{"compound": "SrZn(CN2)2", "space_group": "No. 142", "method": "r²SCANh", "formation energy [eV/atom]": -0.53}
{"compound": "Na3AgGaVO4", "space_group": "R3m", "method": "DFT (r2SCAN)", "formation energy [eV/atom]": -1.75}
{"compound": "In2Se3", "space_group": "No. 9", "system": "no spin", "lab value": "In2Se3 (phase not stated): formation enthalpy = -82 kcal/mol (298 K)", "method": "r²SCAN+rVV10", "formation energy [eV/atom]": -0.67}
{"compound": "TiTa2W3", "space_group": "No. 123", "method": "DFT (r2SCAN)", "formation energy [eV/atom]": -0.01}
{"compound": "In2SnTe3S2", "space_group": "No. 1", "method": "DFT (r2SCAN)", "formation energy [eV/atom]": -0.36}
{"compound": "demicheleite-(Cl) (BiSCl)", "space_group": "Pnma", "lab value": "formation enthalpy = -208 kJ/mol (at 298 K, from decomposition pressures)", "method": "revPBE+D3", "formation energy [eV/atom]": -0.79}
{"compound": "NaNb3O8", "space_group": "No. 206", "method": "hybrid DFT (HSE06)", "formation energy [eV/atom]": -2.47}
{"compound": "Ag6BrCl5", "space_group": "No. 156", "method": "r²SCAN+rVV10", "formation energy [eV/atom]": -0.55}
{"compound": "Hf2FeIr", "space_group": "P4/mmm", "method": "DFT-PBEsol", "formation energy [eV/atom]": -0.65}
{"compound": "Ba2Ge", "space_group": "No. 225", "method": "DFT (r2SCAN)", "formation energy [eV/atom]": -0.60}
{"compound": "Pd5Se4", "space_group": "P21/c", "method": "DFT (r2SCAN)", "formation energy [eV/atom]": -0.33}
{"compound": "SrIrGaAl3", "space_group": "No. 51", "method": "DFT (r2SCAN)", "formation energy [eV/atom]": -0.62}
{"compound": "K2Ce(PO4)2", "space_group": "No. 141", "method": "hybrid DFT (HSE06)", "formation energy [eV/atom]": -2.67}
{"compound": "NaAg(NO3)2", "space_group": "C2/c", "method": "DFT (r2SCAN)", "formation energy [eV/atom]": -0.64}
{"compound": "C14H20N2O3", "space_group": "No. 5", "method": "r²SCAN+rVV10", "formation energy [eV/atom]": -0.24}
{"compound": "Sc2Zr10Ga4C7Br", "space_group": "No. 166", "method": "DFT (r2SCAN)", "formation energy [eV/atom]": -0.93}
{"compound": "SrPdAg", "space_group": "No. 63", "method": "DFT (r2SCAN)", "formation energy [eV/atom]": -0.44}
{"compound": "CuCoAlO4", "space_group": "No. 91", "method": "r²SCAN+U", "formation energy [eV/atom]": -1.84}
{"compound": "C13H15N2O5PS", "space_group": "No. 2", "method": "r²SCAN+rVV10", "formation energy [eV/atom]": -0.31}
{"compound": "Zr6Ni16Ge7", "space_group": "No. 225", "method": "DFT (r2SCAN)", "formation energy [eV/atom]": -0.60}
{"compound": "CaMn8O16", "space_group": "Pc", "method": "r²SCAN+U", "formation energy [eV/atom]": -2.02}
{"compound": "GdIr2", "space_group": "No. 227", "lab value": "formation enthalpy = -210 kJ/mol, or -0.71 eV/atom (powder, direct synthesis calorimetry)", "method": "AM05", "formation energy [eV/atom]": -0.74}
{"compound": "MgSc5Ti13N20", "space_group": "No. 1", "method": "DFT (r2SCAN)", "formation energy [eV/atom]": -1.93}
{"compound": "La2IrTe", "space_group": "No. 166", "method": "DFT-PBEsol", "formation energy [eV/atom]": -1.09}